compound & symmetry & system & theory & remark & valence band maximum below the vacuum level [eV] & measured \\
\hline
Mg$_2$GaPN$_4$ & Pmn2$_1$, No. 31 & (230) surface, terminated by MgGa (out of Mg$_4$Ga$_2$P$_2$N$_4$), with N, N, Mg$_3$GaP$_2$N$_4$ (out of Mg$_4$Ga$_2$P$_2$N$_4$) and N beneath, from the bulk band edges & HSE06 & - & 5.01 & - \\
Sr$_5$Si$_2$N$_6$ & C2/c, No. 15 & (11$\bar{1}$) surface, Sr-terminated, with N beneath, from the bulk band edges & r²SCAN & - & 1.98 & - \\
ScPb2BiO6 & P21/c & (010) surface, 8.8 Å film & r2SCAN+rVV10 & - & 5.90 & - \\
AgGaSeS & I2$_1$2$_1$2$_1$, No. 24 & (011) surface, Ag-terminated, with Se beneath, from the bulk band edges & r²SCAN & - & 5.60 & - \\
RhSbSe$_4$ & - & $\mathrm{P_{Se}}$ defect (next to 1 Rh and 2 Sb) in a sheet, 1 of 24 replaced & HISS & doubtful & 6.39 & - \\
Hf$_2$(CN$_2$)N$_2$ & P$\bar{3}$m1, No. 164 & (01$\bar{1}$1) surface, N-terminated, with N and Hf$_2$C beneath, from the bulk band edges & HSE06 & - & 6.23 & - \\
CaReO$_4$Cl·2H$_2$O & Cmcm, No. 63 & (130) surface, terminated by O (out of ReO$_4$), with ClH$_2$, ReO$_3$ (out of ReO$_4$) and Ca beneath, from the bulk band edges & r²SCAN & - & 8.01 & - \\
C$_8$H$_6$Br$_2$CdN$_4$ & Cmcm, No. 63 & (011) surface, terminated by 2 H, with 4 H beneath, from the bulk band edges & HSE06 & - & 6.92 & - \\
C$_{13}$H$_{14}$Cl$_2$N$_2$Zn & P2$_1$/m, No. 11 & (001) surface, terminated by 2 H, with 2 H and H$_2$Cl beneath, from the bulk band edges & r2SCAN+rVV10 & - & 6.53 & - \\
ZnTe (zinc telluride) & Pmmn, No. 59 & (010) surface, 13.2 Å thick film & PBEsol & - & 5.06 & ZnTe (F-43m): surface ionisation energy 5.79 eV \\
Ga$_3$BAs$_4$ & Pmn2$_1$, No. 31 & (010) surface & r²SCAN & - & 4.98 & - \\
GaMoF$_6$ & R$\bar{3}$, No. 148 & (0001) surface, terminated by half a layer of Ga, with 3 F beneath, from the bulk band edges & r2SCAN+U & - & 7.59 & - \\
NaCl-type barium monoxide & - & (100) surface, BaO-terminated, with BaO beneath, from the bulk band edges & r²SCAN & - & 3.11 & BaO (Fm-3m): surface ionisation energy 5 eV (photoemission threshold) \\
CdZnSe2 & I-42d & (110) surface, ending in Se over CdZn, from the bulk band edges & HSE06 & - & 6.27 & - \\
Mg2Mn3O8 & R-3m & (0001) surface & r²SCAN & - & 4.81 & - \\
sulvanite-type copper vanadium telluride & - & (110) surface, terminated by half a layer of Cu$_2$Te$_2$, with CuVTe$_2$ beneath, from the bulk band edges & HSE06 & - & 4.68 & - \\
Cu2B2SeS3 & C2 & (11-1) surface, ending in S over CuB, from the bulk band edges & HSE06 & - & 5.71 & - \\
KMgPO$_4$·H$_2$O & Pmn2$_1$, No. 31 & (110) surface, H-terminated, with O and O beneath, from the bulk band edges & r²SCAN & - & 6.23 & - \\
Ga2TeS2 & I41md & (110) surface, ending in Ga over half a plane of S and Te, from the bulk band edges & r2SCAN+rVV10 & - & 5.82 & - \\
antimonselite (antimony triselenide) & - & (100) surface, Se-terminated, with Sb beneath, from the bulk band edges & r2SCAN+rVV10 & - & 5.05 & surface ionisation energy 5.13 eV (orthorhombic, Pbnm setting, (100) face, XPS valence band edge and secondary electron cut-off) \\
WO$_2$Cl$_2$ (tungsten(VI) dichloride dioxide) & Cc, No. 9 & two-dimensional crystal, 3 ML & r²SCAN & - & 8.34 & - \\
ullmannite-type IrSbS & - & (111) surface, terminated by 3 S, with Sb beneath, from the bulk band edges & r²SCAN & - & 6.21 & - \\
CdHg2SSe2 & Cmc21 & (100) surface, 6.4 Å film & HISS & - & 6.67 & - \\
Hf$_3$GeO$_8$ & P$\bar{4}$3m, No. 215 & (111) surface, O-terminated, with 3 O beneath, from the bulk band edges & HSE06 & - & 8.07 & - \\
M-holmium tantalate & - & (010) surface & r²SCAN & 4f levels left out & 7.95 & - \\
CaSn$_2$As$_2$ & R$\bar{3}$m, No. 166 & (0001) surface & r2SCAN+rVV10 & - & 3.77 & - \\
CdBeTe$_2$ & Pmc2$_1$, No. 26 & (010) surface, Cd-terminated, with Te beneath, from the bulk band edges & HSE06 & - & 5.31 & - \\
CaSiTeO$_6$ & P312, No. 149 & (0001) surface, terminated by half a layer of Ca, with 3 O beneath, from the bulk band edges & HSE06 & - & 5.88 & - \\
V$_4$OF$_{11}$ & P1, No. 1 & (010) surface, terminated by 2 F, with V$_2$OF beneath, from the bulk band edges & HSE06 & - & 8.64 & - \\
CaSe$_2$ & Pa$\bar{3}$, No. 205 & (100) surface & r²SCAN & - & 5.49 & - \\
CsErCdTe$_3$ & Cmcm, No. 63 & (010) surface & r²SCAN & 4f levels left out & 2.82 & - \\
LiB$_{13}$C$_2$ & Imma, No. 74 & (011) surface, Li-terminated, with 2 B beneath, from the bulk band edges & r²SCAN & - & 4.65 & - \\